Computed values

Compound  Space group  Functional  Result  experiment
C₄H₇BrINS₂  Cc  r2SCAN+rVV10  gap slope with pressure -27.3 meV/GPa; theoretical gap slope with log volume 0.36 eV; theoretical least direct gap slope with log volume 0.36 eV; hydrostatic bulk modulus 13.1 GPa  -
Rb₃Ca₂H₇  I4/mmm  r2SCAN meta-GGA  gap slope with pressure -0.6 meV/GPa; theoretical gap slope with log volume 0.01 eV; theoretical least direct gap slope with log volume 0.11 eV; hydrostatic bulk modulus 21.1 GPa  -
chlorobenzoic acid (C₇H₅O₂Cl)  P1̄  r2SCAN+rVV10  gap slope with pressure -156 meV/GPa; theoretical gap slope with log volume 1.94 eV; theoretical least direct gap slope with log volume 1.99 eV; hydrostatic bulk modulus 12.4 GPa  -
blödite (Na₂Mg(SO₄)₂·4H₂O)  -  r2SCAN meta-GGA  gap slope with pressure 127 meV/GPa; theoretical gap slope with log volume -4.74 eV; theoretical least direct gap slope with log volume -4.70 eV; hydrostatic bulk modulus 37.4 GPa  bulk modulus = 36 GPa (by x-ray diffraction under pressure, on a single crystal)
Ca₂MgBi₂  Cmc2₁  r2SCAN+rVV10  gap slope with pressure -259 meV/GPa; theoretical gap slope with log volume 7.39 eV; theoretical least direct gap slope with log volume 5.90 eV; hydrostatic bulk modulus 28.6 GPa  -
Ba2Ta6O15(SeO3)2  C2/m  r2SCAN meta-GGA  gap slope with pressure 22.2 meV/GPa; theoretical gap slope with log volume -3.13 eV; theoretical least direct gap slope with log volume -3.34 eV; hydrostatic bulk modulus 141 GPa  -
OsC₆N₄H₈Cl₄  P1̄  r2SCAN+rVV10  gap slope with pressure -18.9 meV/GPa; theoretical gap slope with log volume 0.29 eV; theoretical least direct gap slope with log volume 0.09 eV; log moment slope with log volume 0.13; hydrostatic bulk modulus 15.5 GPa  -
AlSiO₃  P3̄1m  r2SCAN meta-GGA  gap slope with pressure 20.1 meV/GPa; theoretical gap slope with log volume -3.29 eV; hydrostatic bulk modulus 164 GPa  -
Ca₃SeS₂  Immm  r2SCAN meta-GGA  gap slope with pressure -40.1 meV/GPa; theoretical gap slope with log volume 2.32 eV; theoretical least direct gap slope with log volume 1.23 eV; hydrostatic bulk modulus 57.9 GPa  -
C₅H₉CdClN₂S₃  P1̄  r2SCAN+rVV10  gap slope with pressure 53.0 meV/GPa; theoretical gap slope with log volume -0.69 eV; theoretical least direct gap slope with log volume -0.69 eV; hydrostatic bulk modulus 13.0 GPa  -
Cu₃(TeO₃)Cl₃  P1̄  r2SCAN meta-GGA  gap slope with pressure 35.4 meV/GPa; theoretical gap slope with log volume -1.12 eV; theoretical least direct gap slope with log volume -1.09 eV; log moment slope with log volume 0.07; hydrostatic bulk modulus 31.7 GPa  -
Rb₃BS₃  P2₁/c  r2SCAN+rVV10  gap slope with pressure -21.6 meV/GPa; theoretical gap slope with log volume 0.34 eV; theoretical least direct gap slope with log volume 0.47 eV; hydrostatic bulk modulus 15.7 GPa  -
Tl₂Sn₂S₃  C2/c  r2SCAN+rVV10  gap slope with pressure -115 meV/GPa; theoretical gap slope with log volume 2.73 eV; theoretical least direct gap slope with log volume 2.40 eV; hydrostatic bulk modulus 23.7 GPa  -
SrCaSn₂S₄  P2/m  r2SCAN+rVV10  gap slope with pressure -24.4 meV/GPa; theoretical gap slope with log volume 1.45 eV; theoretical least direct gap slope with log volume 1.45 eV; hydrostatic bulk modulus 59.5 GPa  -
rubidium perbromate (RbBrO₄)  Pnma  r2SCAN meta-GGA  gap slope with pressure 2.7 meV/GPa; theoretical gap slope with log volume -0.05 eV; theoretical least direct gap slope with log volume 0.00 eV; hydrostatic bulk modulus 17.4 GPa  -
NASICON-type KZP  -  r2SCAN meta-GGA  gap slope with pressure 38.1 meV/GPa; theoretical gap slope with log volume -4.74 eV; theoretical least direct gap slope with log volume -4.77 eV; hydrostatic bulk modulus 125 GPa  -
RbCrP₂O₇  P2₁/c  r2SCAN+U  gap slope with pressure 40.5 meV/GPa; theoretical gap slope with log volume -2.69 eV; theoretical least direct gap slope with log volume -2.74 eV; log moment slope with log volume 0.03; hydrostatic bulk modulus 66.5 GPa  -
BaCrWO₆  C2  r2SCAN+U  gap slope with pressure 4.3 meV/GPa; theoretical gap slope with log volume -0.37 eV; theoretical least direct gap slope with log volume -0.41 eV; log moment slope with log volume 0.30; hydrostatic bulk modulus 86.8 GPa  -
GaSnO(BO₃)  Pnma  r2SCAN meta-GGA  gap slope with pressure -65.8 meV/GPa; theoretical gap slope with log volume 5.44 eV; theoretical least direct gap slope with log volume 6.24 eV; hydrostatic bulk modulus 82.6 GPa  -
stannite Cu₂MnGeSe₄  -  r2SCAN meta-GGA  gap slope with pressure 43.5 meV/GPa; theoretical gap slope with log volume -2.81 eV; theoretical least direct gap slope with log volume -2.81 eV; log moment slope with log volume 0.10; hydrostatic bulk modulus 64.6 GPa  -
copper(I) dicyanamide (CuC₂N₃)  Cmcm  r2SCAN+rVV10  gap slope with pressure -139 meV/GPa; theoretical gap slope with log volume 2.59 eV; theoretical least direct gap slope with log volume 3.10 eV; hydrostatic bulk modulus 18.7 GPa  -
LaHfNbO6  P-31c  r2SCAN meta-GGA  gap slope with pressure 8.6 meV/GPa; theoretical gap slope with log volume -1.14 eV; theoretical least direct gap slope with log volume -1.65 eV; hydrostatic bulk modulus 132 GPa  -
EuHfS₃  Pnma  r2SCAN meta-GGA  gap slope with pressure 1.8 meV/GPa; theoretical gap slope with log volume -0.14 eV; theoretical least direct gap slope with log volume -0.14 eV; log moment slope with log volume 0.05; hydrostatic bulk modulus 76.1 GPa  -
C₁₄H₈Cl₂  P1̄  r2SCAN+rVV10  gap slope with pressure -107 meV/GPa; theoretical gap slope with log volume 1.38 eV; theoretical least direct gap slope with log volume 1.22 eV; hydrostatic bulk modulus 12.9 GPa  -